Formula & Symmetry & System & Theory & Remark & Result & experimental value \\
\hline
SnHfCa₂O₆ & P2₁/c & at 300 kelvin & DFT-r2SCAN & - & 50% quantile of the κ_L-weighted phonon frequency distribution for a 100 nm grain size 82 cm⁻¹; 90% quantile of the κ_L-weighted phonon frequency distribution for a 100 nm grain size 276 cm⁻¹ & - \\
InSbS₃ & Pnma & S 2p core level, reference: 2H-TaS2, in space group 194 & DFT-r2SCAN & - & core-level binding energy referenced to the VBM 160.42 eV; core-level binding energy shift -0.39 eV; initial-state contribution to the binding energy shift -0.58 eV; core-hole screening contribution to the binding energy shift 0.19 eV & - \\
Rh₂TeO₆ & P4₂/mnm & hole-type charge carriers & r²SCAN+SOC & The undoped crystal's own electrons and holes change the coefficient by 10 μV/K or more up to 10²⁰ per cm³ at 300 K, up to 10²¹ at 600 K and up to 10²¹ at 900 K, and the second set's often at heavier doping and lower temperature too. Those values, of which some even have their sign reversed, hang on the gap, and on giving electrons and holes the same relaxation time. r2SCAN usually makes a gap too narrow. HSE06 gives these bands a gap of 1.50 eV & maximum PF/τ at room temperature 14 ×10¹⁰ W/(m K² s); maximum PF/τ at 600 K 6.2 ×10¹⁰ W/(m K² s) & - \\
orthorhombic Ir₃Si₄ (100) on top of cubic MgO (100) & - & - & r²SCAN+rVV10 with HSE06 band edges & this method failed a lab check: a barrier's change between two metals on one substrate & Schottky barrier to the conduction band 2.22 eV; Schottky barrier to the valence band 4.48 eV & - \\
C21H12 & R3c & - & r²SCAN+rVV10 & - & 2p orbital population per C atom (occupied states) 3.0; centre of gravity of the occupied C 2p states with respect to the top of the valence band -5.53 eV; 1s orbital population per H atom (occupied states) 0.7; centre of gravity of the occupied H 1s states with respect to the top of the valence band -5.81 eV & - \\
IrCa₂Si & R3m & - & r²SCAN+rVV10 & - & exfoliation energy per unit area 50.0 meV/Å^2; E_exfoliation 180 meV per atom; monolayer density of states at the Fermi level 0.66 per eV per atom; work function of the layer 2.85 eV; layer height h from lowest to highest nucleus 3.67 Å & - \\
silica & Cmc2₁ & - & DFT-r2SCAN & - & pressure derivative of the band gap 94.5 meV/GPa; computed V(dE_g/dV) -2.43 eV; computed dE_g^dir/d ln V -2.58 eV; B 25.7 GPa & SiO2 (amorphous): bulk modulus = 36.5 GPa (isothermal) \\
Al₂Ca₂S₂Se₃ & P-3m1 & - & DFT (LDA) & - & lowest Γ-point phonon frequency excluding acoustic modes (imaginary reported as negative) 39.19 cm⁻¹ & - \\
Mo₇S₁₃ & Pmn2₁ & - & r²SCAN+D4 & - & bulk modulus B 47 GPa & - \\
TiNi5Sb & P4/mmm & - & DFT-r2SCAN & - & electric field gradient V_zz at Ti -0.41 ×10²¹ V/m²; asymmetry parameter of the electric field gradient at Ti 0.00; Ti quadrupolar coupling constant C_Q (absolute value) 2.43 MHz; highest-frequency Ti NQR line 0.521 MHz; electric field gradient V_zz at Sb -4.48 ×10²¹ V/m²; asymmetry parameter of the electric field gradient at Sb 0.00 & - \\
AgGaTe2 & I-42d & electrons & r²SCAN+SOC & The undoped crystal's own electrons and holes change the coefficient by 10 μV/K or more up to 10¹⁸ per cm³ at 900 K, and the second set's often at heavier doping and lower temperature too. Those values hang on the gap, and on giving electrons and holes the same relaxation time. r2SCAN usually makes a gap too narrow. HSE06 gives these bands a gap of 1.05 eV & thermopower S with 1e+18 carriers/cm³ at room temperature -179 uV/K; thermopower S with 1e+19 carriers/cm³ at room temperature -59 uV/K; thermopower S with 1e+20 carriers/cm³ at room temperature -31 uV/K & - \\
Sn₂CoI₆ & C2/m & - & M08-SO & - & computed bandgap energy 4.5 eV & - \\
Sc3Pd12Zn & P4/mmm & - & DFT-r2SCAN & - & mean imaginary part of the interband dielectric function from 800 to 2500 nm 20 & - \\
Ca3OsO6 & P21/c & - & r²SCAN shifted to the HSE06 gap & - & computed absorption onset relative to the band gap 0.09 eV; optical absorption edge at 10 μm⁻¹ (direct transitions only) 1.45 eV; η_max of an ideal 0.5 μm thick solar cell (direct transitions only) 26.2 % & - \\
SrIr3Si7 & R-3c & - & DFT-r2SCAN & metallic, and in good metals electrons carry most of the heat & ratio of bulk modulus to shear modulus 1.66; longitudinal sound velocity v_L 6.07 km s⁻¹; transverse elastic wave velocity v_t 3.51 km s⁻¹; mean sound speed 3.89 km s⁻¹; Debye temperature 464 K; minimum lattice thermal conductivity 1.2 W/(m·K) & - \\
anti-Ruddlesden-Popper Ca₄Sb₂O & I4/mmm & Fe substituting for Ca (Fe_Ca), multiplicity 4, Wyckoff letter c, fractional position 0, 0.5, 0 & r²SCAN+rVV10 with HSE06 band edges & - & zero-phonon line for hole capture in charge state -1 1.23 eV; reorganisation energy λ for hole capture by a centre of charge -1 0.42 eV; average phonon energy ⟨ħω⟩ for hole trapping at a defect of charge -1 34 meV; Huang–Rhys factor S (lower bound, hole capture, q = -1) 12.5; ΔE_b (classical, nonradiative hole capture, q = -1) 0.39 eV; PL peak position for radiative hole capture by the -1 charge state 0.81 eV & - \\
LaSr₃P₃ & P2₁3 & at 600 kelvin & r²SCAN+rVV10 & - & cutoff frequency for 50% of the phonon heat transport 43 cm⁻¹; cutoff frequency for 90% of the phonon heat transport 109 cm⁻¹ & - \\
chalcopyrite copper indium diselenide & - & (110) biaxial strain, ε = +0.8% & PET-OMat-S (machine-learned potential) & without LO-TO splitting & highest optical phonon frequency at Γ 195 cm⁻¹ & unstrained CuInSe2 (I-42d): highest zone-centre phonon = 212 cm⁻¹ (unpolarised far-infrared reflectivity) \\
lanthanum niobate & I4₁/amd & - & DFT-r2SCAN & - & single-crystal elastic constant C11 199 GPa; single-crystal elastic constant C12 48.9 GPa; single-crystal elastic constant C13 76.2 GPa; single-crystal elastic constant C33 253 GPa; single-crystal elastic constant C44 31.7 GPa; single-crystal elastic constant C66 9.8 GPa & - \\
SnAgY & P6₃mc & - & r²SCAN+SOC & The undoped crystal's own electrons and holes change the coefficient by 10 μV/K or more up to 10²⁰ per cm³ at 300 K, up to 10²⁰ at 600 K and up to 10²¹ at 900 K, and the second set's often at heavier doping and lower temperature too. Those values, of which some even have their sign reversed, hang on the overlap, and on giving electrons and holes the same relaxation time. r2SCAN can close a real gap. HSE06 gives these bands no gap & intrinsic Seebeck coefficient along the a axis at room temperature -14 uV/K; intrinsic Seebeck coefficient along the a axis at 600 K -25 uV/K; intrinsic Seebeck coefficient along the a axis at 900 K -28 uV/K; intrinsic Seebeck coefficient along the c axis at room temperature -19 uV/K; intrinsic Seebeck coefficient along the c axis at 600 K -33 uV/K; intrinsic Seebeck coefficient along the c axis at 900 K -36 uV/K & - \\
BaAu2O4 & I41/a & electrons & r²SCAN+SOC & The electrons are so heavy that they may hop rather than move in bands, which the calculation assumes & thermopower S with 1e+18 carriers/cm³ at 900 K -823 uV/K; thermopower S with 1e+19 carriers/cm³ at 900 K -626 uV/K; thermopower S with 1e+20 carriers/cm³ at 900 K -428 uV/K; thermopower S with 1e+21 carriers/cm³ at 900 K -229 uV/K & - \\
lead formate & P2₁2₁2₁ & - & r²SCAN shifted to the HSE06 gap+SOC & - & refractive index n_a at 589 nm 1.92; index of refraction for b-polarized light (589 nm) 1.86; refractive index for 589 nm light polarised parallel to the c-axis 1.89 & - \\
SrSbF₅ & Pbcm & - & DFT-r2SCAN & - & ratio of bulk modulus to shear modulus 2.11; longitudinal sound velocity v_L 3.94 km s⁻¹; transverse elastic wave velocity v_t 2.13 km s⁻¹; mean sound speed 2.37 km s⁻¹; Debye temperature 283 K; minimum lattice thermal conductivity 0.73 W/(m·K) & - \\
monoclinic hafnium oxide & P2₁/c & complex of Sc substituting for Hf and an interstitial F atom (Sc_Hf–Fᵢ) & DFT-HSE06 & Sc_Hf–F_i(0) can rearrange into a lower defect; the host may rearrange around Sc_Hf–F_i(0); Sc_Hf–F_i can rearrange into a lower defect; shallow levels aren't counted & max. stable charge state 0 e & - \\
calcium pyrovanadate & Pnma & - & r²SCAN+U & - & theoretical density 3.05 g/cc; E_hull (compound itself excluded from the hull) 25 meV per atom & - \\
Cd₂Hg₅Te₇ & R-3m & - & DFT-PBEsol & - & computed bandgap energy 0.0 eV & - \\
C₁₆H₁₀FNOS & P-1 & - & r²SCAN+rVV10 & - & electron effective mass at 6° from the b axis 1.4 m_e; electron effective mass at 8° from the normal to the bc plane 6.9 m_e; effective mass of electrons at an angle of 7° to the crystallographic c axis 16 m_e & - \\
CaNi3Zn2 & Cmmm & - & r²SCAN+rVV10 & - & volume per atom 14 Å³ per atom & - \\
C₁₁H₁₄N₂O₂ & C2/c & - & r²SCAN+rVV10 & - & pressure derivative of the band gap -17.0 meV/GPa; computed V(dE_g/dV) 0.26 eV; computed dE_g^dir/d ln V 0.11 eV; B 15.5 GPa & - \\
ZnCdPbF₆ & P-31c & - & DFT-r2SCAN & - & formation enthalpy -2.5 eV atom⁻¹ & - \\
NpSc₃Tl₄Te₈ & R-3m & - & r²SCAN+rVV10 & - & energy separation to the next valence band of the same spin 0.29 eV & - \\
cubic TbHg (100)/orthorhombic CsPbBr₃ (010) & - & - & r²SCAN+rVV10 & this method failed a lab check: work of separation & separation work 1.92 J m⁻² & - \\